HSE06 defect energies with PBEsol spin-orbit shift gives 10^15.3 cm⁻³ Zn-doped InSe from growth at 370 °C and anion share 1 an acceptor level of 0.190 eV. HSE06 gives PdSnF6 (Fm-3m) a net magnetic moment of 0.00 μB per atom. PBEsol predicts that Cu (Fm-3m) (+3% uniaxial deformation along [111], cell otherwise fixed) has a resistivity at 300 K of 1.8 μΩ cm. Experimentally, unstrained Cu (fcc, Fm-3m) has a resistivity of 1.7 μΩ cm (298 K). r²SCAN+U gives CoO (C2/m) a magnetisation of 0.00 T and a lead of parallel spins over the best other order of -57 meV per magnetic atom. PBE gives B2GaInN4 (I-4) a hole mass (harmonic mean over directions) of 1.114 m_e. r²SCAN predicts that CHfW (P3m1) has a resistivity times mean free path, ρλ (mean over directions) of 57.10 10⁻¹⁶ Ω m², a resistivity times mean free path, ρλ (in the basal plane) of 57.64 10⁻¹⁶ Ω m², a resistivity times mean free path, ρλ (along c) of 56.06 10⁻¹⁶ Ω m², a Poisson's ratio (Hill average) of 0.279, a longitudinal speed of sound in a polycrystal of 5.338 km/s and a transverse speed of sound in a polycrystal of 2.955 km/s. r²SCAN+rVV10 predicts that defect chalcopyrite CdGa2Se4 (remark: without LO-TO splitting) has a highest zone-center phonon frequency of 259 cm⁻¹. When it is measured, the highest zone-centre phonon is 257 cm⁻¹ (single crystal, room-temperature Raman). r²SCAN+D4 gives Cl3HO3S2 (P1) (spin-restricted) a density of 2.06 g/cm³.